Simulation summary

[r2SCAN+rVV10] rocksalt lead telluride: ΔHf = -0.49 eV atom⁻¹; vs experimental value: formation enthalpy -70.6 kJ/mol (at 298 K)
[HSE06] PdZnF4 in I-4 (remark: doubtful: it includes the strain energy of another functional's geometry): ΔHf = -1.87 eV atom⁻¹
[r2SCAN] AgInSnS4 in Imma: ΔHf = -0.56 eV atom⁻¹
[r2SCAN] Eu2LuS3 in P-3m1: ΔHf = -2.34 eV atom⁻¹
[HSE06] Zr3W2AlC2 in P3m1 (remark: doubtful: it includes the strain energy of another functional's geometry): ΔHf = -0.26 eV atom⁻¹
[r2SCAN] strontium zirconate in R-3c: ΔHf = -3.64 eV atom⁻¹; vs experimental value: SrZrO3 (orthorhombic perovskite, Pnma): formation enthalpy -1768 kJ/mol (powder, 298.15 K, emf third-law analysis combined with binary oxide data)
[OFR2] corundum-type V2O3 in R-3c (remark: doubtful: it includes the strain energy of another functional's geometry): ΔHf = -2.45 eV atom⁻¹; vs experimental value: formation enthalpy -1213 kJ/mol (298 K)
[r2SCAN] CsGaPo2 in I4/mcm: ΔHf = -0.68 eV atom⁻¹
[r2SCAN] Ag2RhF8 in C2/m: ΔHf = -1.47 eV atom⁻¹
[r2SCAN] Nb2N in P4/mmm: ΔHf = -0.89 eV atom⁻¹; vs experimental value: Nb2N (hexagonal, P63/mmc): formation enthalpy -253.1 kJ/mol (298 K)
[r2SCAN] Y6RuZn5 in Cmmm: ΔHf = -0.41 eV atom⁻¹
[r2SCAN] Ra2Cu3O4Br2 in I4/mmm: ΔHf = -1.61 eV atom⁻¹
[r2SCAN+U] Mg2FeRuO6 in R3: ΔHf = -2.08 eV atom⁻¹
[LDA] W2VSnS8 in P3m1 (remark: doubtful: it includes the strain energy of another functional's geometry): ΔHf = -0.66 eV atom⁻¹
[r2SCAN] AcAl2AmO6 in P42/ncm: ΔHf = -3.43 eV atom⁻¹
[BEEF-vdW] rock-salt SnTe in Fm-3m: ΔHf = -0.29 eV atom⁻¹; vs experimental value: formation enthalpy -61.2 kJ/mol, or -0.317 eV/atom (NaCl structure (B1), 298 K)